Laboratory data

Li2Ge4O9 (Pca21, 60 atoms per cell, 90 K, diffraction) | lab-measured | volume of the conventional unit cell 681.4 Å³, or 11.36 Å³ per atom
MnAuSn (F-43m, Z = 4, powder X-ray diffraction) | lab-measured | volume of the conventional unit cell 254 Å³, or 21.17 Å³ per atom
InCl (P213, Z = 32, diffraction) | lab-measured | volume of the conventional unit cell 1892 Å³, or 29.56 Å³ per atom
BaSnO3 (cubic perovskite, Pm-3m, 5 atoms per cell, XRD) | lab-measured | volume of the conventional unit cell 69.88 Å³, or 13.98 Å³ per atom
NaNdTe2 (alpha-NaFeO2 type, rhombohedral, R-3m, hexagonal axes, 12 atoms per cell, 300 K, synchrotron powder XRD) | lab-measured | volume of the conventional unit cell 395.7 Å³, or 32.98 Å³ per atom
MgH14SO11 (P212121, Z = 4, diffraction) | lab-measured | volume of the conventional unit cell 976.2 Å³, or 9.04 Å³ per atom
Na3B7O12 (P-1, Z = 2, diffraction) | lab-measured | volume of the conventional unit cell 464.2 Å³, or 10.55 Å³ per atom
Sr2Pb3 (P4/mbm, 10 atoms per cell) | lab-measured | volume of the conventional unit cell 341.8 Å³, or 34.18 Å³ per atom
Rb3CoO2 (Pnma, 24 atoms per cell, diffraction) | lab-measured | volume of the conventional unit cell 589.2 Å³, or 24.55 Å³ per atom
NaSbF6 (Fm-3m, 32 atoms per cell) | lab-measured | volume of the conventional unit cell 552 Å³, or 17.25 Å³ per atom
CePd2Ge2 (CeAl2Ga2 type, I4/mmm, 10 atoms per cell) | lab-measured | volume of the conventional unit cell 191.9 Å³, or 19.19 Å³ per atom
PuIn3 (partially ordered AuCu3 type, Pm-3m, 4 atoms per cell) | lab-measured | volume of the conventional unit cell 97.78 Å³, or 24.45 Å³ per atom